We ran hybrid DFT (HSE06) on Rb3H6TeO6Cl3 in R-3c, no. 167 and found that its theoretical smallest direct band-gap energy Eg,dir is 5.29 eV, its theoretical Eg (with SOC) is 5.23 eV and its theoretical Eg^dir (with SOC) is 5.26 eV. When Cu4Co8Sn3Si in R-3m, no. 166 (under 8 GPa pressure) is calculated with DFT (PBEsol), the unit-cell parameter a is 4.026 Å, the unit-cell parameter c is 39.60 Å, the calculated density is 9.945 g/cm3, the average nearest-neighbor distance ⟨dNN⟩ is 2.396 Å, the minimum first-shell coordination distance d_min of Sn is 2.477 Å and the maximum first-shell bond length around tin is 2.860 Å. We ran DFT (r2SCAN) on Cu12Ga3Ge in P4/mmm, no. 123 and found that its imaginary part of the interband dielectric function at 3 eV is 6.8 and its imaginary part of the interband dielectric function at 5 eV is 6.8. We ran r²SCAN+rVV10 on ZrHSeBr in R3m, no. 160 and found that its electron density-of-states effective mass is 4.6 m₀, its conduction-band effective DOS at 300 K is 2.5e+20 cm⁻³, its energy separation to the next conduction band is 0.32 eV, its hole mass is 0.79 m₀, its effective hole mass for density of states calculations is 3.6 m₀ and its valence band effective density of states Nv at 300 K is 1.7e+20 cm⁻³. We ran DFT (PBEsol) on CdH2 in Pnma, no. 62 (in the CaH2 lattice) and found that its theoretical band-gap energy is 0.00 eV. We ran r²SCAN+SOC on valence-band holes in Ag2HgSiSe4 in I-42m, no. 121 (remark: The undoped crystal's own electrons and holes change the coefficient by 10 μV/K or more up to 10¹⁹ per cm³ at 600 K and up to 10²⁰ at 900 K, and the second set's often at heavier doping and lower temperature too. Those values, of which some even have their sign reversed, hang on the gap, and on giving electrons and holes the same relaxation time. r2SCAN usually makes a gap too narrow. HSE06 gives these bands a gap of 0.94 eV) and found that its peak thermoelectric power factor per relaxation time at 300 K is 12 ×10¹⁰ W/(m K² s), its peak thermoelectric power factor per relaxation time at 600 K is 34 ×10¹⁰ W/(m K² s) and its peak thermoelectric power factor per relaxation time at 900 K is 52 ×10¹⁰ W/(m K² s). We ran DFT (r2SCAN) on Mg4Sb2N in I4/mmm, no. 139 and found that its DOS at the Fermi level (SOC included) is 0.35 per eV per atom. When rhombohedral SrSn2As2(0001) grown on chalcopyrite-type CuPN2(110) is calculated with r²SCAN+rVV10 (remark: this method failed a lab check: work of separation), the W_sep is 0.93 J/m². When LaHf2Ir2 in I4/mmm is calculated with DFT (r2SCAN), the shear modulus is 32.0 GPa, the elastic modulus is 89.2 GPa, the negative ratio of transverse to axial strain is 0.39, the calculated density is 13 g/cm3, the B is 138 GPa and the universal elastic anisotropy index is 0.49. When a N substitutional on C (N_C) in Sc4C3 in I-43d, no. 220 is calculated with DD-RSH-CAM (remark: further charges may be stable), the trap level Et − Ev (0/+) is 0.86 eV and the trap depth Ec − Et (0/+) is 0.00 eV. We ran DFT (r2SCAN) on FeGaB in Cmcm, no. 63 and found that its largest atom-resolved magnetic moment is 1.82 μ_B, its spontaneous magnetization is 0.66 T, its modulus of the electron spin polarization P(EF) is 8 % and its energy by which FM order is favored over the best competing order is 48 meV per magnetic atom. When Tb3GaO6 in Cmc21 is calculated with DFT (r2SCAN), the single-crystal elastic constant C11 is 267 GPa, the single-crystal elastic constant C12 is 86.5 GPa, the single-crystal elastic constant C13 is 98.0 GPa, the single-crystal elastic constant C22 is 255 GPa, the single-crystal elastic constant C23 is 96.6 GPa and the single-crystal elastic constant C33 is 312 GPa. When Li3Pt2As in I4_1/amd, no. 141 is calculated with hybrid DFT (HSE06), the theoretical band-gap energy is 0.00 eV. We ran r²SCAN+SOC on HgZnSe2 in Pmn21 (remark: The undoped crystal's own electrons and holes change the coefficient by 10 μV/K or more up to 10¹⁹ per cm³ at 600 K and up to 10¹⁹ at 900 K, and the second set's often at heavier doping and lower temperature too. Those values, of which some even have their sign reversed, hang on the gap, and on giving electrons and holes the same relaxation time. r2SCAN usually makes a gap too narrow) and found that its undoped thermopower at 600 K with ∇T along c is -233 uV/K and its undoped thermopower at 900 K with ∇T along c is -163 uV/K. We ran DFT (r2SCAN) on Y2MgNi2 in Cmmm, no. 65 and found that its CIELAB lightness is 80, its a* value is 0.00, its b* (CIELAB color) is 4 and its C* is 4. When ordered BaSe0.5S0.5 in I4_1/amd, no. 141 is calculated with r²SCAN+rVV10, the K0 is 44 GPa. When Li4MnTiO6 in C2, no. 5 is calculated with r²SCAN+U, the principal EFG component Vzz at the Mn site is -0.24 ×10²¹ V/m², the ηQ(Mn) is 0.90, the Mn quadrupolar coupling constant CQ (absolute value) is 1.95 MHz, the highest ν_NQR(Mn) is 0.524 MHz, the principal EFG component Vzz at the Ti site is 1.43 ×10²¹ V/m² and the ηQ(Ti) is 0.04. We ran DFT (r2SCAN) on HfTi2ZnN in P4/mmm and found that its spontaneous magnetization is 0.14 T and its spin polarization at the Fermi level is 9 %. We ran PBEsol+U on fluorite TbO2 in Fm-3m, no. 225 (4f electrons treated as valence) and found that its volume is 12.2 A^3/atom. Experiment gives it a volume of 11.81 Å³/atom (diffraction). We ran r²SCAN+rVV10 on NdPuSbI2 in P3m1, no. 156 and found that its DOS at the Fermi level (SOC included) is 0.57 per eV per atom. When Sc2Rh4ZnCd in P4/mmm is calculated with BEEF-vdW, the density of electronic states g(E) within roughly 0.4 eV on either side of the Fermi level is 0.520 states/eV per atom. We ran DFT (r2SCAN) on Ru3Ir in R-3m and found that its net magnetization is 0.00 μB per atom. When La3In2Ga in P-3m1 is calculated with MACE-MPA-0 (machine-learned potential), the arithmetic mean of the Voigt and Reuss shear moduli is 16.43 GPa, the Young's modulus (Voigt–Reuss–Hill average) is 44.25 GPa, the second-order elastic constant C11 is 77.89 GPa, the second-order elastic constant C12 is 37.32 GPa, the second-order elastic constant C13 is 27.67 GPa and the second-order elastic constant C33 is 91.96 GPa. When Sn3PtS7Te in R3m, no. 160 (uniaxial strain ε = +3% along [0001]) is calculated with DFT (r2SCAN), the direction-averaged hole mass mh (harmonic mean) is 0.893 m₀, the strain energy per atom is 6.453 meV/atom and the stress along the uniaxial loading direction (positive for tension) is 2.884 GPa. We ran hybrid DFT (HSE06) on CeNi2Sn2 in I4/mmm and found that its theoretical band-gap energy is 0.00 eV. In the lab, CeNi2Sn2 (CaBe2Ge2 type, P4/nmm) shows a band gap of 0 eV (a metal, no gap). When KBa2PuO6 in P2_1/c, no. 14 is calculated with DFT (r2SCAN), the conduction-band effective mass along b is 23 m₀ and the me* at 5° from the ab-plane normal is 47 m₀. When CaAsO2I in P21/m is calculated with r²SCAN shifted to the HSE06 gap, the n(589 nm) at 52° from c is 2.07, the refractive index at 589 nm in a direction 38° from the a axis is 2.14 and the RI at 589 nm (along b) is 2.19. We ran DFT (PBEsol) on InGa3Al2N6 in P-4m2, no. 115 and found that its lowest Γ-point phonon frequency excluding acoustic modes (imaginary reported as negative) is 93.21 cm⁻¹, its average ε∞ is 5.916, its mean phonon thermal conductivity κph at a temperature of 300 K is 68.68 W/(m·K), its κ_lat ⊥ c at 300 K is 85.03 W/(m·K), its lattice thermal conductivity parallel to c (300 K) is 35.98 W/(m·K) and its κl,avg (300 K, no isotope scattering) is 72.48 W/(m·K). When Cs3BeF5 in I4/mcm, no. 140 is calculated with r²SCAN shifted to the HSE06 gap, the photon energy at which the direct absorption coefficient reaches 1 μm⁻¹ is 8.78 eV, the theoretical offset of the absorption onset above the band gap is 0.75 eV, the photon energy at which the direct absorption coefficient reaches 10 μm⁻¹ is 9.46 eV, the optical absorption coefficient for vertical transitions at a wavelength of 589 nm is 0.00 per μm and the ideal solar cell efficiency for a 0.5 μm thick absorber with direct absorption only is 0.0 %. We ran DFT (LDA) on vacancy-ordered double perovskite Rb2TeBr6 in Fm-3m, no. 225 and found that its E_f is -1.05 eV/atom. We ran DFT (r2SCAN) on Zr6PtGa in Pm-3, no. 200 and found that its single-crystal elastic constant C11 is 203 GPa, its single-crystal elastic constant C12 is 74.2 GPa and its single-crystal elastic constant C44 is 35.2 GPa. We ran DFT (r2SCAN) on Sc2FeInC in P4/mmm, no. 123 and found that its single-crystal elastic constant C11 is 228 GPa, its single-crystal elastic constant C12 is 21.4 GPa, its single-crystal elastic constant C13 is 66.2 GPa, its single-crystal elastic constant C33 is 244 GPa, its single-crystal elastic constant C44 is 78.0 GPa and its single-crystal elastic constant C66 is 38.5 GPa.